We ran r2SCAN meta-GGA on La3Mg2Al [P-3m1, trigonal] and found that its computed Eg is 0.0 eV. We ran rVV10 on a nanosheet of AcSbOSe2 [P4/nmm, tetragonal] (1 layer) and found that its computed Eg is 0.2 eV. When Sr2Sb2Se5 [Ima2] is calculated with HSE06 hybrid DFT, the computed Eg is 0.7 eV. We ran HSE06 hybrid DFT on Sr2CuInO3S [P4/nmm, tetragonal] and found that its computed Eg is 2.0 eV. When Sr2CuInO3S (P4/nmm) is measured, the band gap is 2.29 eV (powder, diffuse reflectance).